First-principles data

Within r²SCAN, In4IrSc5 (P4/mmm, tetragonal) is found to have a bulk modulus of 81 GPa.
BeCaSi2Sb4 (I-4, tetragonal) was studied in r²SCAN, where its bulk modulus equals 47 GPa.
AuMo4C2As (P-6m2, hexagonal) was studied in PET-OMat-S (machine-learned potential), where its bulk modulus equals 192 GPa.
GaCo3Sm3 (Cmcm, orthorhombic) was studied in r²SCAN, where its bulk modulus equals 74 GPa.
Al6CoFe5 (P2/m, monoclinic) was studied in r²SCAN, where its bulk modulus equals 118 GPa.
AgNb2 (Fmmm, orthorhombic) was studied in r²SCAN, where its bulk modulus equals 148 GPa.
TlNiDy4 (F-43m, cubic) was studied in r²SCAN, where its bulk modulus equals 62 GPa.
Ga2MgGeN4 (Pmn2_1, orthorhombic) was studied in r²SCAN, where its bulk modulus equals 180 GPa.
Within r²SCAN, Ta4Ti (R-3m, rhombohedral) is found to have a bulk modulus of 180 GPa.
Within r²SCAN, CrMoW2V (P2_1/m, monoclinic) is found to have a bulk modulus of 242 GPa.
Within r²SCAN, La5Zn4Al (P4/mmm) is found to have a bulk modulus of 49 GPa.
Al2Ga2AsSb3 (C2, monoclinic) was studied in MACE-MPA-0 (machine-learned potential), where its bulk modulus equals 53 GPa.
Within r²SCAN, Nb4Co3 (P6/mmm) is found to have a bulk modulus of 220 GPa.
Within r²SCAN, Ag2GeS3 (P2_1/c, monoclinic) is found to have a bulk modulus of 39 GPa.
CsCl-type RuTi was studied in HSE06, where its bulk modulus equals 242 GPa.
Within r²SCAN, Pd4SrBaSi2 (P-6m2, hexagonal) is found to have a bulk modulus of 74 GPa.
Within r²SCAN+rVV10, Ga2InAs3 (Cc, monoclinic) is found to have a bulk modulus of 69 GPa.
AlMn3Ti2 (P6_3/mmc, hexagonal) was studied in r²SCAN, where its bulk modulus equals 77 GPa.
ZnLiBa4 (P4/mmm, tetragonal) was studied in PET-OMat-S (machine-learned potential), where its bulk modulus equals 10 GPa.
Within r²SCAN, Ga2Co3 (P4/mmm, tetragonal) is found to have a bulk modulus of 182 GPa.
Ir2CaSi2 (P4/nmm, tetragonal) was studied in r²SCAN, where its bulk modulus equals 165 GPa.
As measured, InNbO4 (P2/c) has a bulk modulus of 179 GPa (powder, synchrotron X-ray diffraction under pressure). Within RPBE, InNbO4 (P2/c) is found to have a bulk modulus of 149 GPa.
Within r²SCAN, PbZn2B2O6 (Pccn, orthorhombic) is found to have a bulk modulus of 51 GPa.
Sc4SeS4 (C2/m, monoclinic) was studied in r²SCAN, where its bulk modulus equals 73 GPa.